DFT results

Fe2OCl4·4H2O [P-42m]; r2SCAN+rVV10; largest atomic moment: 3.51 μB; magnetisation: 0.00 T; lead of parallel spins over the best other order: -256 meV per magnetic atom
BiSm3 [I-4]; DFT (r2SCAN) (remark: 4f moments left out); largest atomic moment: 0.11 μB; magnetisation: 0.04 T; size of the spin polarisation at Fermi level: 28 %; lead of parallel spins over the best other order: 29 meV per magnetic atom
TcO(SO4)·H2O [Cc]; DFT (r2SCAN); largest atomic moment: 1.29 μB; magnetisation: 0.00 T; lead of parallel spins over the best other order: -251 meV per magnetic atom
MnTe4Zn3 [P-43m]; r2SCAN+rVV10; largest atomic moment: 4.34 μB; magnetisation: 0.00 T; lead of parallel spins over the best other order: -12 meV per magnetic atom
CrF6Ti [P-1]; r2SCAN+U; largest atomic moment: 2.43 μB; magnetisation: 0.00 T; lead of parallel spins over the best other order: -1.7 meV per magnetic atom
YFe2H [C2/m]; DFT (r2SCAN); largest atomic moment: 2.90 μB; magnetisation: 0.85 T; size of the spin polarisation at Fermi level: 7 %; lead of parallel spins over the best other order: 140 meV per magnetic atom
GdBrCl [R3m]; r2SCAN+rVV10 (remark: the magnetic order is undecided); largest atomic moment: 7.30 μB; magnetisation: 1.12 T; lead of parallel spins over the best other order: 0.5 meV per magnetic atom
CuLi2O2 [Immm]; PBE+D3; largest atomic moment: 0.56 μB; magnetisation: 0.00 T; lead of parallel spins over the best other order: -12 meV per magnetic atom [experimental value: ordered moment 0.96 μB (orthorhombic Immm, for Cu, powder neutron diffraction), saturation moment per atom 0.198 μB (single crystal, in a saturating field, 1.45 K, pulsed-field magnetization to 60 T)]
EuIn2Pt3 [P6/mmm]; DFT-PBE; largest atomic moment: 6.79 μB; magnetisation: 0.63 T; size of the spin polarisation at Fermi level: 41 %; lead of parallel spins over the best other order: 8 meV per magnetic atom
BiMnS2Cl [Pnma]; DFT (r2SCAN); largest atomic moment: 4.35 μB; magnetisation: 0.00 T; lead of parallel spins over the best other order: -10 meV per magnetic atom
C2NbV [R-3m]; DFT (r2SCAN) (remark: the magnetic order is undecided); largest atomic moment: 0.35 μB; magnetisation: 0.00 T; size of the spin polarisation at Fermi level: 0.0 %; lead of parallel spins over the best other order: -1 meV per magnetic atom
CuF3Fr [Pbcn]; DFT (r2SCAN) (remark: the magnetic order is undecided); largest atomic moment: 0.75 μB; magnetisation: 0.12 T; lead of parallel spins over the best other order: 0.0 meV per magnetic atom
MnTiN2 [P4/mmm]; DFT (r2SCAN); largest atomic moment: 3.32 μB; magnetisation: 0.00 T; size of the spin polarisation at Fermi level: 0.0 %; lead of parallel spins over the best other order: -39 meV per magnetic atom
FeO [C2/m]; r2SCAN+U; largest atomic moment: 3.46 μB; magnetisation: 0.00 T; lead of parallel spins over the best other order: -33 meV per magnetic atom [experimental value: FeO (Fm-3m): ordered moment 4.03 μB (for Fe, for the composition Fe₀.₉₉O, at 8 K, by neutron diffraction, on a powder)]
Cr2CoB2 [Immm]; DFT (r2SCAN); largest atomic moment: 1.34 μB; magnetisation: 0.00 T; size of the spin polarisation at Fermi level: 0.0 %; lead of parallel spins over the best other order: -44 meV per magnetic atom
AsCl5Mn4 [P31m]; r2SCAN+U; largest atomic moment: 4.35 μB; magnetisation: 0.00 T; lead of parallel spins over the best other order: -39 meV per magnetic atom